crystal, space group, theory, mean atomic volume [Å³ per atom], experiment
Mg2V3O6, "C2/m, No. 12", r2SCAN+rVV10, 9.8, -
β-KSbP2Se6, "P2_1, No. 4", GGA-PBE, 30.0, volume = 27.52 Å³/atom (diffraction)
TiW2NiB3, "C2/m, No. 12", r2SCAN+rVV10, 10.2, -
Hg3SbAsS3, "P3, No. 143", r2SCAN+rVV10, 26.0, Hg3SbAsS3 (P21/c): volume = 24.74 Å³/atom (diffraction)
Li8GdAg, "C2/m, No. 12", r²SCAN, 21.3, -
Pd3P2S8, "P-3m1, No. 164", optB86b-vdW, 22.9, volume = 22.54 Å³/atom (diffraction)
PbSnHfRuO6, "F-43m, No. 216", GGA-PBEsol, 12.8, -
Na2CaPt, "Cmcm, No. 63", r²SCAN, 30.1, -